First-principles data

orthorhombic TaWGe2Si2 in Amm2 by MACE-MPA-0 (machine-learned potential) => lowest optical phonon frequency at Γ (imaginary shown as negative) 113.3 cm⁻¹
rhombohedral AgLiCl2 in R-3m by PBE (remark: doubtful: it includes the strain energy of another functional's geometry) => formation energy per atom -1.12 eV/atom
2H-SnS2 in P-3m1, at 6 GPa by PBE+D3(BJ) => dilatation ΔV/V -11.41 %
tetragonal K2ZnSiTe4 in I-42m by r2SCAN => crystal density 4.40 g cm⁻³, formation energy ΔEcp relative to the most competing phases 1 meV per atom, cohesive energy Ec 2.86 eV/atom
monoclinic Li2TcO3 in C2/m by r2SCAN => maximum magnetic moment on an individual atom 1.19 μB, magnetisation μ0M 0.00 T, energy advantage of parallel spin alignment over the best alternative arrangement -310 meV per magnetic atom
orthorhombic NaMnSb in Cmcm by r2SCAN+rVV10 => maximum magnetic moment on an individual atom 4.13 μB, magnetisation μ0M 0.00 T, energy advantage of parallel spin alignment over the best alternative arrangement -325 meV per magnetic atom [experimental value: NaMnSb (PbFCl type, P4/nmm): ordered moment 4.08 μB (for Mn, extrapolated to 0 K)]
monoclinic HfSeS2 in P21/m by r2SCAN+D4 => atomic volume 21.5 Å³ per atom
chalcopyrite BeCN2 in I-42d by HSE06 => computed band gap 5.18 eV
orthorhombic LiCrF4 in Cmmm by r2SCAN (remark: the magnetic order is undecided) => maximum magnetic moment on an individual atom 2.37 μB, magnetisation μ0M 0.55 T, energy advantage of parallel spin alignment over the best alternative arrangement 0.0 meV per magnetic atom
cubic Mg2Si in Fm-3m by PBEsol => modulus of rigidity (Hill average) 46.77 GPa, E_VRH 109.8 GPa, second-order elastic constant C11 119.3 GPa, second-order elastic constant C12 24.50 GPa, second-order elastic constant C44 46.37 GPa, Poisson's ratio νH in the Hill approximation 0.174 [experimental value: shear modulus 47.6 GPa (single crystal, isotropic average of measured single-crystal elastic constants), Young's modulus 117 GPa, C11 121 GPa (300 K), C12 22 GPa (single crystal, 298 K, adiabatic), C44 46.4 GPa (sound velocities), Poisson's ratio 0.18]
cubic IrInSn in F-43m by linear response in PBEsol => electron-phonon coupling constant λ 0.56
zinc-blende InP, -2% strain applied along the [111] axis by GFN1-xTB (tight binding) => lowest optical phonon frequency at Γ (imaginary shown as negative) 335.9 cm⁻¹
stibnite Sb2S3 by r2SCAN+rVV10 => ε(0) 67.8 [experimental value: static permittivity 15 (in the basal plane)]
IrI2Cl in C2/m by HSE06 => computed smallest direct gap 2.46 eV
tin-doped GaSb with a dopant concentration of 10^19.45 cm⁻³, annealed at 450 °C after growth at 700 °C, an anion share of 0 and a hydrogen partial pressure of 10^−1 bar by VASP (PBEsol) => base-10 logarithm of the hole concentration per cm³ 19.95, compensating charge density (log10 of the value in cm⁻³) 16.55, log₁₀ solid solubility (cm⁻³) 20.72, dopant supersaturation -0.459 eV
monoclinic CdHgS2 in Cm by PBE => atomic volume 26.7 Å³ per atom
tetragonal La2PtGe in P4/mmm by r2SCAN => crystal density 8.90 g cm⁻³, formation energy ΔEcp relative to the most competing phases 182 meV per atom, cohesive energy Ec 5.30 eV/atom, DOS at EF 0.51 per eV per atom
InSbO4 in I41md by HSE06 => computed band gap 1.93 eV
Ba2ScO3F in I4mm by r2SCAN (remark: without LO-TO splitting) => highest phonon wavenumber at q = 0 (without LO–TO splitting) 500 cm⁻¹
rhombohedral Ba2Cd(BO3)2 in R-3m by DD-r2SCANH with spin-orbit coupling => computed band gap 6.63 eV
B1 NbC by r2SCAN => formation energy per atom -0.64 eV/atom [experimental value: formation enthalpy -138.9 kJ/mol, or -0.7198 eV/atom (298 K)]
Mg2Cd in Cmcm by PET-OMAD-S (machine-learned potential) => atomic volume 20.9 Å³ per atom
cubic ScIrTe in F-43m by PBE => crystal density 9.50 g cm⁻³, cohesive energy Ec 5.51 eV/atom, DOS at EF 0.02 per eV per atom
NaPt2B2 in Fddd by PBE => crystal density 9.48 g cm⁻³, formation energy ΔEcp relative to the most competing phases 55 meV per atom, cohesive energy Ec 5.21 eV/atom, DOS at EF 0.27 per eV per atom